Simulation summary

According to HSE06+D3(BJ), Hf₂ZrS₂Te₃Se (Cm, monoclinic) (remark: doubtful: it includes the strain energy of another functional's geometry) has a formation enthalpy of -1.36 eV/atom.
At the PBEsol level, Y₃Pd₂Zn₄ (C2/m, monoclinic) shows a formation enthalpy of -0.59 eV/atom.
According to r2SCAN, Ba₃P₁₄ (P2₁/c, monoclinic) has a cell volume per atom of 25.9 Å^3/atom. Experimentally, it has a volume of 24.94 Å³/atom (diffraction).
According to r²SCAN+D3(BJ), VMoS2Se2 (R3m) has an a-axis lattice constant of 3.243 angstrom, a c-axis lattice parameter of 37.38 angstrom, a ρ of 5.399 g/cm³, an average nearest-neighbour interatomic distance of 2.420 angstrom, a shortest S nearest-neighbour distance of 2.349 angstrom and a maximum first-shell S–neighbour separation r_max of 2.407 angstrom.